[r²SCAN] tetragonal BaAl intermetallic in I4/mmm, No. 139: volume = 34 Å³/atom
[HSE06] YAl3N4 in Cm, interstitial N: zero phonon line (hole capture at charge -1) = 1.97 eV, relaxation energy (hole capture at charge -1) = 0.97 eV, mean phonon energy (hole capture at charge -1) = 82 meV, lower bound on the Huang Rhys factor (hole capture at charge -1) = 11.8, classical barrier to nonradiative capture (hole capture at charge -1) = 0.26 eV, emission peak if radiative (hole capture at charge -1) = 1.00 eV
[r²SCAN] hexagonal lithium nickel phosphide (Li2Ni12P7) in P-6, No. 174: permittivity at 633 nm (ε1) = -2.3, permittivity at 633 nm (ε2) = 18
[r²SCAN with HSE06 band edges] cubic perovskite potassium trifluoromagnesate, F vacancy (V_F): emission width at 300 K (hole capture at charge 0) = 0.81 eV
[HSE06] orthorhombic strontium arsenide (Sr3As4) in Fdd2, No. 43: volume = 29 Å³/atom [expt.: volume = 28.30 Å³/atom (diffraction)]
[PBEsol] ilmenite-type zinc tin trioxide: median energy of the optical transitions = 7.972 eV
[PBEsol+DMFT] tetragonal Pd6AuPt intermetallic in P4/mmm, No. 123: largest lasting moment of a d shell in the paramagnet = 0.102 μB, largest instantaneous moment of a d shell = 0.740 μB, mass enhancement of the quasiparticles = 1.146
[r²SCAN] orthorhombic calcium ytterbium silver silicide (CaYbAgSi3) in Fmmm, No. 69: plasma frequency = 1.98 eV, rms Fermi velocity = 3.10 ×10⁵ m/s, resistivity times mean free path = 41.8 ×10⁻¹⁶ Ω m², lowest plasma frequency = 1.50 eV, highest plasma frequency = 2.48 eV, resistivity times mean free path along best axis = 27.8 ×10⁻¹⁶ Ω m²
[r²SCAN and r²SCAN+rVV10] cubic lanthanum rhodium telluride (LaRhTe) in F-43m, No. 216 (remark: signs depend on the cell's orientation): electrons' part of the Pockels coefficient (r41) = 1.66 pm/V
[r²SCAN+rVV10] orthorhombic bismuth indium selenide (BiIn2Se4) in Imma, No. 74, at T = 300 K: frequency below which heat is carried (50%) = 22 cm-1, frequency below which heat is carried (90%) = 98 cm-1
[HSE06 with r²SCAN's spin-orbit shift] BiITe on Mo0.75W0.25Te2: calculated lower sheet's gap = 1.33 eV, calculated upper sheet's gap = 1.17 eV
[r²SCAN] ZnScGaO4 in R3m: rms displacement along one axis at 298 K (Zn) = 0.079 Å, rms displacement along one axis at 298 K (Sc) = 0.074 Å, rms displacement along one axis at 298 K (Ga) = 0.062 Å, rms displacement along one axis at 298 K (O) = 0.076 Å
[r²SCAN] Sr2Pd5Ag12 in R-3m: plasma frequency = 4.42 eV, rms Fermi velocity = 6.61 ×10⁵ m/s, resistivity times mean free path = 17.8 ×10⁻¹⁶ Ω m², lowest plasma frequency = 4.05 eV, highest plasma frequency = 5.09 eV, resistivity times mean free path along best axis = 14.6 ×10⁻¹⁶ Ω m²
[WC] Mg3Cd2Zn3O8 in Cm: volume = 13 Å³/atom
[PBEsol + spin-orbit coupling] ε-Ag3Sn: resistivity at 300 K = 9 μΩ cm [expt.: resistivity = 12.5 μΩ cm (Cu3Ti type (oP8))]
[r²SCAN+rVV10] monoclinic C12H26O2 in P21/c, No. 14: volume = 7 Å³/atom